{"compound": "hexagonal AlSn3Sb3", "space_group": "P63/mmc", "method": "r2SCAN+rVV10", "volumetric mass density [g/cc]": 6.06, "energy relative to competing phases [meV/atom]": 280, "cohesive energy [eV per atom]": 3.01, "density of states at the Fermi level [per eV per atom]": 0.49}
{"compound": "Al0.5Ga0.5N/GaN on GaN(10−10)", "method": "HSE06 + spin-orbit coupling", "conduction band step from Al0.5Ga0.5N to GaN [eV]": -0.504, "calculated band gap of Al0.5Ga0.5N [eV]": 3.979, "calculated band gap of GaN [eV]": 3.222}
{"compound": "Sb2Te2S", "space_group": "R-3m", "method": "r2SCAN+rVV10", "dNN(Sb–S) [Å]": 2.92, "dNN(Sb–Te) [Å]": 2.97}
{"compound": "Zr4Co2In5", "space_group": "P2/m", "method": "r2SCAN meta-GGA", "logarithmic volume derivative of the magnetic moment": 1.88, "inverse volume compressibility [GPa]": 99.3}
{"compound": "triclinic C12H13N3O", "space_group": "P-1", "method": "r2SCAN+rVV10", "me* [m0]": 12.00}
{"compound": "rhombohedral Ti2Mn3Fe", "space_group": "R-3m", "method": "r2SCAN meta-GGA", "ρ × λ (worst axis) [×10⁻¹⁶ Ω m²]": 22.1, "spin polarisation of the current [%]": -2}
{"compound": "orthorhombic VO", "space_group": "Pmmn", "system": "temperature: 300, mass of: O, mass: 51.0", "method": "Boltzmann equation in the hybrid HSE06, with O's mass set to 51", "remark": "without scattering by spins", "orientationally averaged κph at room temperature from the BTE with HSE06 force constants and an artificial mass for one element [W/(m·K)]": 63.28, "maximum directional κ_lat at room temperature from the phonon BTE with HSE06 force constants and an artificial mass for one element [W/(m·K)]": 76.09, "HSE06 Boltzmann-transport lattice thermal conductivity κl along the poorest-conducting direction at room temperature after mass substitution on one element [W/(m·K)]": 54.58, "κph along the most conductive direction divided by κph along the least conductive at room temperature (Peierls–Boltzmann equation, HSE06, one element's mass artificially changed)": 1.39, "average κL without isotope scattering at room temperature (HSE06 BTE, one element's mass modified) [W/(m·K)]": 63.74, "κ_lat(300 K) along the a axis from the BTE with HSE06 force constants and mass substitution on one element [W/(m·K)]": 76.09}
{"compound": "orthorhombic RbNaAuBi", "space_group": "Ama2", "method": "HSE06 hybrid DFT", "lowest zone-centre optic mode frequency (negative when imaginary) [cm-1]": 29.25}
{"compound": "orthorhombic Zn3Mn2O7", "space_group": "Cmc21", "method": "r2SCAN+U", "main component Vzz of the EFG tensor at Mn [×10²¹ V/m²]": 1.54, "ηQ(Mn)": 0.42, "magnitude of the Mn quadrupole coupling constant [MHz]": 12.3, "highest NQR transition frequency for Mn [MHz]": 3.56}
{"compound": "PNO2F6", "space_group": "Cmmm", "method": "SevenNet-0+D3(BJ) (machine-learned potential)", "Voigt–Reuss–Hill shear modulus [GPa]": 10.65, "isotropic Young's modulus in the Voigt–Reuss–Hill (VRH) scheme [GPa]": 28.06, "isotropic Poisson ratio (VRH)": 0.317}
{"compound": "monoclinic CO2", "space_group": "C2/c", "system": "under an applied pressure of 6 GPa", "method": "r2SCAN+D3(BJ)", "volume per atom [Å³/atom]": 11.2, "lab value": "CO2 (Pa-3) at ambient pressure: volume 14.82 Å³/atom (150 K, diffraction)"}
{"compound": "Cu2Mn2O7", "space_group": "Fdd2", "method": "r2SCAN+U", "Cu magnetic moment [μB]": -0.66, "Mn magnetic moment [μB]": 1.55}
{"compound": "tetragonal Ba4Sn3O10", "space_group": "I4/mmm", "system": "vacant tin site (Va_Sn), position 2a, x/a = 0, y/b = 0, z/c = 0", "method": "r2SCAN with HSE06 band edges", "lattice relaxation energy for hole capture by the -1 charge state [eV]": 0.68}
{"compound": "P-3m1 SrMg2Sb2(10-11) on P21/m ZrSe3(001)", "method": "r2SCAN+rVV10", "separation work [J/m^2]": 0.531, "closest atomic contact across the interface [Å]": 2.69}
{"compound": "C22H20Br2N4O6S2", "space_group": "P-1", "method": "r2SCAN+rVV10", "electron DOS effective mass [m0]": 9.1, "effective density of states in the conduction band at room temperature [cm⁻³]": 6.9e+20, "E_CB2 − E_CB1 [eV]": 0.69, "mh* [m0]": 6.3, "hole DOS mass mdh [m0]": 11, "effective valence band density of states (300 K) [cm⁻³]": 8.6e+20}
{"compound": "Fm-3m VN(100) on Pnma YAlO3(100)", "method": "r2SCAN+rVV10", "closest atomic contact across the interface [Å]": 2.00, "interface dipole potential step ΔV [eV]": 0.181}
{"compound": "monoclinic Na3Tl2AcO6", "space_group": "C2/m", "method": "r2SCAN meta-GGA", "volume per atom [Å³/atom]": 14.9}
{"compound": "MnB", "space_group": "Cmcm", "method": "r2SCAN meta-GGA", "rate of change of the top mode's frequency with pressure [cm-1/GPa]": 3.7, "Grüneisen parameter of the highest-frequency mode": 1.25, "bulk modulus B [GPa]": 249}
{"compound": "CdHgSe2", "space_group": "P4/mmm", "system": "1 + 1 superlattice", "method": "r2SCAN meta-GGA", "volume per atom [Å³/atom]": 23.4}
{"compound": "monoclinic C4H6N6O3", "space_group": "C2/c", "system": "(001) biaxial strain, ε∥ = +2.4%, ε⊥ = 0", "method": "r2SCAN+D3(BJ)", "remark": "doubtful", "directionally averaged hole effective mass (harmonic mean) [m0]": 5.613}
{"compound": "orthorhombic MnV2O5", "space_group": "Cmcm", "method": "r2SCAN meta-GGA", "phonon mean free path at which the normalized cumulative κL reaches 0.5 (BTE with r2SCAN, T = 300 K) [nm]": 64.2, "relative weight of four-phonon processes in the scattering of heat-conducting phonons at room temperature (r2SCAN Boltzmann transport) [%]": 5.8}
{"compound": "La2ScVO6", "space_group": "P21/c", "method": "r2SCAN+U", "dNN(V–O) [Å]": 2.00, "dNN(Sc–O) [Å]": 2.08, "dNN(La–O) [Å]": 2.38}
{"compound": "orthorhombic KSmF4", "space_group": "Pnma", "method": "r2SCAN meta-GGA", "remark": "4f levels left out", "ΔE_hull [meV/atom]": 0.0, "volumetric mass density [g/cc]": 5.05}
{"compound": "monoclinic La2Zr2O7", "space_group": "C2/m", "system": "lanthanum self-interstitial (La_i)", "method": "r2SCAN with HSE06 band edges", "remark": "further charges may be stable", "number of singly occupied orbitals in the +3 charge state": 0.00, "number of singly occupied orbitals in the +2 charge state": 1, "number of singly occupied orbitals in the +1 charge state": 0.00, "number of singly occupied orbitals in the -2 charge state": 1}
{"compound": "rhombohedral Ge3C", "space_group": "R-3m", "system": "(11-20) slab, thickness t = 3.6 Å", "method": "r2SCAN meta-GGA", "surface IP [eV]": 4.59}
{"compound": "orthorhombic Sb3SeS", "space_group": "Cmcm", "method": "r2SCAN+D3(BJ)", "enthalpy of formation [eV per atom]": 0.09}
{"compound": "trigonal Ra3MnSn2O9", "space_group": "P-3m1", "method": "r2SCAN+U", "ΔE_hull [meV/atom]": 86, "volumetric mass density [g/cc]": 8.87, "heat of formation with spin-orbit effects included [eV per atom]": -2.374}
{"compound": "orthorhombic SrPd2In", "space_group": "Pmma", "system": "biaxially strained by -1% in the (001) plane", "method": "PET-MAD-S 1.6 (machine-learned potential)", "volume per atom [Å³/atom]": 22.5}
{"compound": "C5H8N4OS", "space_group": "P21/c", "method": "r2SCAN+rVV10 shifted to the HSE06 gap", "absorption threshold for vertical transitions at α = 1 μm⁻¹ [eV]": 4.47, "calculated absorption onset energy minus bandgap [eV]": 0.01, "absorption threshold for vertical transitions at α = 10 μm⁻¹ [eV]": 4.51, "α_direct at λ = 589 nm [per μm]": 0.00, "ideal solar cell efficiency for a 0.5 μm thick absorber with direct absorption only [%]": 0.0}
{"compound": "LaSnF7", "space_group": "P21/c", "system": "holes", "method": "r2SCAN + spin-orbit coupling", "remark": "The holes are so heavy that they may hop rather than move in bands, which the calculation assumes", "900 K Seebeck coefficient when doped to 1e+18 carriers per cubic centimeter [μV/K]": 854, "900 K Seebeck coefficient when doped to 1e+19 carriers per cubic centimeter [μV/K]": 656, "900 K Seebeck coefficient when doped to 1e+20 carriers per cubic centimeter [μV/K]": 458, "900 K Seebeck coefficient when doped to 1e+21 carriers per cubic centimeter [μV/K]": 262}
{"compound": "powellite (CaMoO4)", "method": "DFT-LDA", "remark": "doubtful: it includes the strain energy of another functional's geometry", "enthalpy of formation [eV per atom]": -3.03, "lab value": "formation enthalpy -1541.4 kJ/mol (single crystal, 298 K)"}
{"compound": "Sc2Cu7", "space_group": "R-3m", "method": "r2SCAN meta-GGA", "mean Bader basin volume V_Bader of Sc [Å³]": 11.6, "mean Bader basin volume V_Bader of Cu [Å³]": 14.7}